HSE06 predicts that BeAl$_2$SiN$_4$ in I$\bar{4}$, no. 82 has a theoretical minimum direct energy gap of 4.68 eV, a theoretical density of 3.28 g/cm³ and an energy above the convex hull of competing phases of 41 meV/atom.
HSE06 gives NbSbO$_4$ in C2/c, no. 15 a theoretical minimum direct energy gap of 2.64 eV and a theoretical density of 5.65 g/cm³. Measurements on NbSbO4 (Pna21) find a band gap of 3.1 eV (powder). Measurements on NbSbO4 (stibiocolumbite, Pna21) find a density of 5.728 g/cm³ (calculated from X-ray cell).
HSE06 gives TaSbO4 in Pna21 a theoretical minimum direct energy gap of 4.21 eV. Measurements on TaSbO4 (Pna21) find a band gap of 3.7 eV (powder, diffuse reflectance).
HSE06 predicts that CsCu2Sc3Te6 in C2/m has a theoretical minimum direct energy gap of 1.12 eV.
HSE06 predicts that rubidium cadmium arsenide (RbCd$_4$As$_3$) in P4/mmm, no. 123 has a theoretical minimum direct energy gap of 0.62 eV.
r2SCAN+rVV10 gives 10H-PbI2 in P3m1 a theoretical minimum direct energy gap of 2.59 eV. In experiments on PbI2 (hexagonal, P-3m1), the band gap is 2.32 eV (298 K).
HSE06 gives Ca$_3$SbH(BH$_4$)$_2$ in P2$_1$, no. 4 a theoretical minimum direct energy gap of 2.71 eV and a theoretical band gap including spin-orbit coupling of 2.61 eV.
r2SCAN+U gives calcite-type FeBO3 in R-3c a theoretical minimum direct energy gap of 2.63 eV.